Simulation summary

Ca2Mn(BO3)2 (C2/m); r2SCAN+U; antiferromagnetic-to-paramagnetic transition temperature 7.2 K; mean-field estimate of the ordering temperature 21 K; Curie–Weiss temperature -26 K
Ba$_{2}$FeTeO$_{6}$ (C2/m, monoclinic); r2SCAN+U; antiferromagnetic-to-paramagnetic transition temperature 16 K; mean-field estimate of the ordering temperature 33 K; Curie–Weiss temperature -51 K; total magnon bandwidth W$_{mag}$ 5.5 meV; maximum magnon velocity v$_{max}$ 3.2 km/s; smallest spin wave velocity 1.0 km/s
Na2Co(PO4)F (P63/m); r2SCAN+U; antiferromagnetic-to-paramagnetic transition temperature 9.6 K; mean-field estimate of the ordering temperature 14 K; Curie–Weiss temperature -14 K; total magnon bandwidth W$_{mag}$ 2.5 meV; maximum magnon velocity v$_{max}$ 1.4 km/s
CsReH$_{2}$Cl$_{8}$ (P-1, triclinic); r2SCAN+rVV10; antiferromagnetic-to-paramagnetic transition temperature 20 K; mean-field estimate of the ordering temperature 71 K; Curie–Weiss temperature 61 K; total magnon bandwidth W$_{mag}$ 36 meV; maximum magnon velocity v$_{max}$ 4.3 km/s; smallest spin wave velocity 0.31 km/s
Mn$_{2}$(SO$_{4}$)(OH)$_{2}$ (C2/c, monoclinic); r2SCAN+U; antiferromagnetic-to-paramagnetic transition temperature 38 K; mean-field estimate of the ordering temperature 65 K; Curie–Weiss temperature -77 K; total magnon bandwidth W$_{mag}$ 7.3 meV; maximum magnon velocity v$_{max}$ 3.0 km/s; smallest spin wave velocity 1.2 km/s
triclinic NaTiSi$_{2}$O$_{6}$; r2SCAN+U; antiferromagnetic-to-paramagnetic transition temperature 2.4 K; mean-field estimate of the ordering temperature 47 K; Curie–Weiss temperature -43 K; total magnon bandwidth W$_{mag}$ 9.8 meV; maximum magnon velocity v$_{max}$ 3.4 km/s; smallest spin wave velocity 1.7 km/s; vs measured: NaTiSi2O6 (pyroxene, monoclinic, C2/c): Curie-Weiss temperature -255 K (Curie-Weiss fit at high temperature, magnetic susceptibility)
double perovskite CaMnTi$_{2}$O$_{6}$ (P4$_{2}$mc, tetragonal); r2SCAN+U; antiferromagnetic-to-paramagnetic transition temperature 18 K; mean-field estimate of the ordering temperature 28 K; Curie–Weiss temperature -12 K; total magnon bandwidth W$_{mag}$ 4.1 meV; maximum magnon velocity v$_{max}$ 1.2 km/s; smallest spin wave velocity 0.55 km/s
Mg$_{2}$AlCr$_{3}$S$_{8}$ (R-3m, rhombohedral); DFT (r2SCAN); antiferromagnetic-to-paramagnetic transition temperature 94 K; mean-field estimate of the ordering temperature 169 K; Curie–Weiss temperature 132 K; total magnon bandwidth W$_{mag}$ 48 meV; maximum magnon velocity v$_{max}$ 2.9 km/s
TlCoF$_{3}$ (Pm-3m, cubic); r2SCAN+U; antiferromagnetic-to-paramagnetic transition temperature 110 K; mean-field estimate of the ordering temperature 154 K; Curie–Weiss temperature -167 K; total magnon bandwidth W$_{mag}$ 26 meV; maximum magnon velocity v$_{max}$ 9.6 km/s; vs measured: Néel temperature 94 K
NiAs-type VP (P6$_{3}$/mmc, hexagonal); DFT (r2SCAN); antiferromagnetic-to-paramagnetic transition temperature 218 K; mean-field estimate of the ordering temperature 452 K; Curie–Weiss temperature -107 K; total magnon bandwidth W$_{mag}$ 478 meV; maximum magnon velocity v$_{max}$ 80 km/s
LiCrSi2O6 (C2/c); r2SCAN+U; antiferromagnetic-to-paramagnetic transition temperature 4.5 K; mean-field estimate of the ordering temperature 6.5 K; Curie–Weiss temperature -2.3 K; total magnon bandwidth W$_{mag}$ 1.5 meV; maximum magnon velocity v$_{max}$ 0.47 km/s; smallest spin wave velocity 0.23 km/s; vs measured: LiCrSi2O6 (P21/c): Néel temperature 11 K (roughly, from the magnetic susceptibility, on a single crystal)
TaCo2Cu (P4/mmm); DFT (r2SCAN) (remark: With all its spins parallel, the crystal lies 4.2 meV per spin above this order in r2SCAN, which is far less than in the model. So its spins don't follow the model, and none of these values can be relied on); antiferromagnetic-to-paramagnetic transition temperature 104 K; mean-field estimate of the ordering temperature 130 K; Curie–Weiss temperature -372 K; total magnon bandwidth W$_{mag}$ 179 meV; maximum magnon velocity v$_{max}$ 89 km/s; smallest spin wave velocity 67 km/s
Y$_{4}$CoSe$_{3}$ (P2/c, monoclinic); DFT (r2SCAN); antiferromagnetic-to-paramagnetic transition temperature 218 K; mean-field estimate of the ordering temperature 355 K
Na2FeSnO4 (No. 10); r2SCAN+U; antiferromagnetic-to-paramagnetic transition temperature 15 K; mean-field estimate of the ordering temperature 35 K; Curie–Weiss temperature 12 K; total magnon bandwidth W$_{mag}$ 8.4 meV; maximum magnon velocity v$_{max}$ 1.2 km/s; smallest spin wave velocity 0.06 km/s
ZrNbCo2 (P21/m); DFT (r2SCAN) (remark: The state that began with all its spins parallel has moments of quite other sizes, and lies 32 meV per spin above this order in r2SCAN, which is far less than in the model. So its spins don't follow the model, and none of these values can be relied on); antiferromagnetic-to-paramagnetic transition temperature 295 K; mean-field estimate of the ordering temperature 386 K; Curie–Weiss temperature -167 K
AgMn(PO4)2 (C2/m); r2SCAN+U; antiferromagnetic-to-paramagnetic transition temperature 91 K; mean-field estimate of the ordering temperature 167 K; Curie–Weiss temperature -65 K; total magnon bandwidth W$_{mag}$ 92 meV; maximum magnon velocity v$_{max}$ 16 km/s; smallest spin wave velocity 4.7 km/s
TlAgMnI4 (I-4); r2SCAN+U+rVV10; antiferromagnetic-to-paramagnetic transition temperature 1.2 K; mean-field estimate of the ordering temperature 2.4 K; Curie–Weiss temperature -6.5 K; total magnon bandwidth W$_{mag}$ 0.45 meV; maximum magnon velocity v$_{max}$ 0.30 km/s; smallest spin wave velocity 0.09 km/s
VP$_{2}$ (I4/mcm, tetragonal); DFT (r2SCAN); antiferromagnetic-to-paramagnetic transition temperature 719 K; mean-field estimate of the ordering temperature 943 K; total magnon bandwidth W$_{mag}$ 763 meV; maximum magnon velocity v$_{max}$ 140 km/s
Ir(HF$_{2}$)F$_{4}$ (C2/m, monoclinic); r2SCAN+rVV10; antiferromagnetic-to-paramagnetic transition temperature 11 K; mean-field estimate of the ordering temperature 17 K; Curie–Weiss temperature -19 K; total magnon bandwidth W$_{mag}$ 4.7 meV; maximum magnon velocity v$_{max}$ 3.1 km/s; smallest spin wave velocity 1.2 km/s
K$_{4}$RuO$_{5}$ (C2, monoclinic); DFT (r2SCAN); antiferromagnetic-to-paramagnetic transition temperature 5.8 K; mean-field estimate of the ordering temperature 11 K; Curie–Weiss temperature -15 K; total magnon bandwidth W$_{mag}$ 4.2 meV; maximum magnon velocity v$_{max}$ 2.9 km/s